{"formula": "CaIrVO6", "sg": "C2/c, No. 15", "xc": "r2SCAN", "Curie–Weiss temperature [K]": -40}
{"formula": "AgCoF4", "sg": "Cmmm", "xc": "HSE06", "largest unsigned sphere-projected magnetic moment among cobalt sites [μ_B]": 3.12, "largest unsigned sphere-projected magnetic moment among fluorine sites [μ_B]": 0.16}
{"formula": "Cs3BSe3O12", "sg": "P21/c", "xc": "HSE06", "calculated bandgap energy [eV]": 5.53}
{"formula": "wurtzite magnesium telluride", "case": "(10-10) facet", "xc": "HSE06, as a correction to r2SCAN", "surface HSE06 ionisation potential (IP) for the lowest-energy facet [eV]": 6.43, "surface EA (HSE06) [eV]": 3.12}
{"formula": "TaVN", "sg": "P-3m1", "xc": "PET-MAD-S 1.6 (machine-learned potential)", "frequency of the lowest Γ-point optical mode (negative values denote imaginary frequencies) [cm⁻¹]": 48.51}
{"formula": "Ho2SiO4S", "sg": "Pbcm, No. 57", "xc": "r2SCAN", "RMS atomic displacement (Ho, a axis, 298 K) [Å]": 0.067, "rms displacement of Ho along the b axis at 298 K [Å]": 0.063, "Ho c-axis RMS displacement at 298 K [Å]": 0.072, "RMS atomic displacement (Si, a axis, 298 K) [Å]": 0.057, "rms displacement of Si along the b axis at 298 K [Å]": 0.059, "Si c-axis RMS displacement at 298 K [Å]": 0.059}
{"formula": "Cs2Te5", "sg": "Cmcm", "xc": "r2SCAN+rVV10 and r2SCAN", "Fröhlich coupling constant α for electrons": 1.29, "electron polaron stabilization energy [meV]": 18, "Fröhlich α (holes)": 1.02, "polaronic binding energy of a hole [meV]": 13, "polaronic hole mass [m0]": 0.59, "average ħω_LO [meV]": 13}
{"formula": "ordered Mg0.125Zn0.875Se", "sg": "F-43m, No. 216", "xc": "HSE06", "ΔE_f [eV atom⁻¹]": -0.94}
{"formula": "CeCoSb2", "sg": "P4/nmm", "case": "(101) surface, 7.8 Å film", "xc": "r2SCAN+SOC", "remark": "doubtful", "WF [eV]": 4.34}
{"formula": "CH7ClCuN2O6", "sg": "Pnma", "xc": "r2SCAN+rVV10", "11 component of the elastic stiffness tensor in Voigt notation [GPa]": 29.6, "12 component of the elastic stiffness tensor in Voigt notation [GPa]": 12.8, "13 component of the elastic stiffness tensor in Voigt notation [GPa]": 17.2, "22 component of the elastic stiffness tensor in Voigt notation [GPa]": 40.5, "23 component of the elastic stiffness tensor in Voigt notation [GPa]": 11.1, "33 component of the elastic stiffness tensor in Voigt notation [GPa]": 48.3}
{"formula": "Sc2ZrZn2", "sg": "Cmcm, No. 63", "xc": "r2SCAN", "K_0 [GPa]": 84}
{"formula": "FeGa3 (111) (P42/mnm) on WSe2 (0001) (P63/mmc)", "xc": "r2SCAN+rVV10 with HSE06 band edges", "ΔE_v (film relative to the substrate) [eV]": 0.33, "ΔE_c (film relative to the substrate) [eV]": -0.16}
{"formula": "TaNb6Ru5", "sg": "Cmmm, No. 65", "xc": "r2SCAN", "spontaneous magnetization [T]": 0.032, "spin polarization at E_F [%]": 20}
{"formula": "Sr5InGe2", "sg": "I4/mcm, No. 140", "xc": "r2SCAN", "shortest Ge–Ge bond length [Å]": 2.63, "shortest Sr–Ge distance [Å]": 3.29, "shortest Sr–In distance [Å]": 3.60}
{"formula": "galenobismutite (PbBi2S4)", "xc": "HSE06", "mean atomic volume [Å³ per atom]": 26.2, "measured": "volume 24.86 Å³/atom (diffraction)"}
{"formula": "Ba2LaIrO6", "sg": "C2/m, No. 12", "xc": "r2SCAN", "calculated E_gap with SO coupling [eV]": 0.00}